## orthorhombic MgSeO4 in Cmcm, no. 63, Vac_Mg, in equilibrium with the host's decomposition products
r²SCAN with HSE06 band edges results
formation energy (EF = Eg/2): 2.29 eV

## cubic Tl3ScF6 (thallium scandium fluoride) in Fm-3m, no. 225, conduction electrons
HSE06 + spin-orbit coupling results
maximum S²σ/τ at 300 K: 18 ×10¹⁰ W/(m K² s)
maximum S²σ/τ at 600 K: 34 ×10¹⁰ W/(m K² s)
maximum S²σ/τ at 900 K: 40 ×10¹⁰ W/(m K² s)

## monoclinic Ba2Ag5BiSe6 (barium silver bismuth selenide) in C2/m, no. 12
rev-vdW-DF2 results
remark: doubtful: it includes the strain energy of another functional's geometry
formation energy per atom: -0.71 eV per atom

## hexagonal Ba3Fe2PtO9 (barium iron platinum oxide) in P63mc, no. 186
r²SCAN+U results
maximum spin moment within an atomic sphere: 3.80 μB
mean spin-splitting energy over the uppermost 1 eV of the occupied bands: 0.009 eV
average spin splitting in the lowest 1 eV of unoccupied states: 0.003 eV
energy of the most stable non-altermagnetic spin configuration with respect to the most stable altermagnetic one: 1.8 meV per magnetic atom

## tetragonal In4AsSe3(001) surface in I4/mmm, no. 139
r²SCAN+rVV10 results
surface energy: 0.47 J m⁻²

## Y11Mn12C18 in I-43m
r²SCAN results
total magnetic moment per atom: 0.07 μB per atom

## triclinic RuSi4P4 in P1, no. 1, Pb_Si (site 2 of 4), substituted fraction x = 1/16
r²SCAN results
computed largest gap near EF: 1.579 eV
computed HOMO-LUMO gap: 1.579 eV
experimental value: undoped RuSi4P4 (P1): optical gap 1.9 eV (at an unstated temperature, by diffuse reflectance)

## Zr3PdPt2ZnIn2 in Amm2
r²SCAN results
magnitude of e²qQ/h at the Zn site: 3.97 MHz
highest Zn NQR frequency: 1.12 MHz
electric field gradient (EFG) Vzz at indium nuclei: 6.67 ×10²¹ V/m²
indium electric field gradient (EFG) asymmetry parameter: 0.62
magnitude of e²qQ/h at the In site: 124 MHz
highest In NQR frequency: 20.1 MHz

## trigonal PdFeSbO6 in P-31c, no. 163
r²SCAN+U results
highest phonon frequency ω_max: 695 cm⁻¹
average phonon wavenumber: 398 cm⁻¹
equivalent Debye temperature for the first phonon frequency moment: 763 K
largest frequency gap in the phonon band structure: 79 cm⁻¹
zero-point energy: 74.0 meV/atom
cV(298 K): 0.429 J/(g K)

## orthorhombic intermetallic ScPd2Au in Pmmn, no. 59
r²SCAN results
wavelength of the dip in R(λ): 680 nm
dip reflectance: 46 %

## gamma-Y2Si2O7
r²SCAN results
elastic tensor component C44: 64.4 GPa
elastic tensor component C55: 92.5 GPa
elastic tensor component C66: 85.0 GPa
elastic tensor component C15: -7.2 GPa
elastic tensor component C25: -16.8 GPa
elastic tensor component C35: 35.4 GPa

## MgZn2O3 in Amm2, neutral Mg vacancy (site 2 of 2), 24-atom cell
rVV10 results
total spin magnetic moment of the cell: 1.997 μB
maximum site-projected spin moment: 0.393 μB